DFT results

compound; symmetry; lab value; theory; result
BaHI; P4/nmm, no. 129; volume = 30.56 Å³/atom (diffraction); PET-OMAD-S (machine-learned potential); mean atomic volume 28 A^3/atom
AgMo3; P4/mmm, no. 123; -; DFT-PBEsol; frequency of the lowest Γ-point optical mode (negative values denote imaginary frequencies) 146.4 cm⁻¹